Crystal & Space group & Case & Theory & Result & experimental value \\
\hline
Li$_{2}$CuO$_{2}$ (lithium cuprate) & Immm & - & HSE06+D3 & E$_{f}$ -1.55 eV atom⁻¹ & formation enthalpy = -778.2 kJ/mol, or -1.613 eV/atom (powder, 298 K, oxide melt drop solution calorimetry) \\
PoTe & P3$_{2}$21 & - & HSE06 hybrid DFT & theoretical minimum direct energy gap 0.42 eV & - \\
Bi$_{2}$GeTe$_{4}$ & R$\bar{3}$m & temperature: 600, bands: hse06, carriers: holes, doping: 19 & r2SCAN's bands fitted to HSE06's (with spin-orbit coupling) & E$_{g}$ of the adopted band structure in HSE06 with spin-orbit interaction 0.07 eV & - \\
PbHfO$_{3}$ (lead hafnate) & Amm2 & - & r2SCAN with spin-orbit coupling & r2SCAN spin splitting at the valence band maximum 14 meV; α$_{R}$ (VBM, r2SCAN) 0.42 eV Å; fraction of the valence-band-edge spin texture along a single axis (r2SCAN) 91 %; r²SCAN spin-splitting energy ΔE at the CBM 15 meV; r2SCAN Rashba coefficient α$_{R}$ at the CBM 0.38 eV Å & - \\
Li$_{4}$CaAs$_{2}$ & P6$_{3}$/mmc & temperature: 600, bands: hse06, doping: 20 & Boltzmann transport at a constant relaxation time (r2SCAN's bands fitted to HSE06's, with spin-orbit coupling) & S (n-type, 10²⁰ cm⁻³, 600 K, constant τ) -270 uV/K; electron conductivity effective mass m*$_{c}$ (n = 10²⁰ cm⁻³, T = 600 K) 0.66 m_e; Fermi surface complexity factor at 600 K for an electron concentration of 10²⁰ cm⁻³ 4.7; n-type PF_max (600 K, τ = 10 fs) 39.5 μW/(cm K²); n-type PF_max (best axis, 600 K, τ = 10 fs) 65.0 μW/(cm K²); best-to-worst-axis S²σ ratio at 600 K, at the electron concentration that maximises the best-axis S²σ 2.5 & - \\
Fe$_{3}$(H$_{2}$PO$_{4}$)(PO$_{4}$)(OH)$_{5}$·H$_{2}$O & Cm & - & r2SCAN+rVV10 & volumetric mass density 3.00 g/cc; signed distance to the hull of all other phases (positive above) 40 meV atom⁻¹; E$_{coh}$ per atom 4.52 eV atom⁻¹ & - \\
BaMgPt & Pnma & wavelength: 633, thickness: 10 & r2SCAN meta-GGA & lowest plasma energy E$_{p}$ over electric-field directions 2.95 eV; reflectivity at 633 nm 58 %; LSPR quality factor −ε′/ε″ (λ = 633 nm) 0.47; CIE L* 76; CIELAB red–green component 0.00; CIELAB b* 18 & - \\
alpha-cristobalite silica & P4$_{1}$2$_{1}$2 & 3 GPa & PET-OMAD-S (machine-learned potential) & volume 12.5 Å3/atom & SiO2 (P41212) at ambient pressure: volume = 14.35 Å³/atom (diffraction) \\
Heusler TiCu$_{2}$Al & - & - & DFT-LDA & elastic stiffness constant C$_{44}$ 115.2 GPa; ν$_{H}$ 0.319; longitudinal wave speed c$_{L}$ in a polycrystal 6.220 km s⁻¹; transverse wave speed c$_{T}$ in a polycrystalline solid 3.208 km s⁻¹; Debye temperature (elastic) 457.5 K & - \\
Ca2FeSbO6 & P21/c & - & r2SCAN+U & total magnetic moment per atom 0.00 μB/atom & - \\
YCuS2 & Pnma & - & r2SCAN+rVV10 & volumetric mass density 4.39 g/cc; signed distance to the hull of all other phases (positive above) 19 meV atom⁻¹; E$_{coh}$ per atom 5.27 eV atom⁻¹ & - \\
TbMgCu & P-62m & - & GGA-PBE & volume 21.6 Å3/atom & - \\
ScBiPo$_{3}$ & C2/m & - & r2SCAN+rVV10 & static ε$_{r}$ 33.3 & - \\
Hf$_{2}$Ga$_{2}$Sn & Fdd2 & - & r2SCAN meta-GGA & bulk modulus 118 GPa & - \\
Eu$_{2}$Ir$_{2}$Si & C2/c & - & r2SCAN meta-GGA & volumetric mass density 11.29 g/cc; signed distance to the hull of all other phases (positive above) -15 meV atom⁻¹; E$_{coh}$ per atom 5.44 eV atom⁻¹; DOS at E$_{F}$ 0.98 per eV per atom & - \\
KYCd$_{2}$Te$_{4}$ & P$\bar{3}$m1 & - & r2SCAN+rVV10 & volume 35.0 Å3/atom & - \\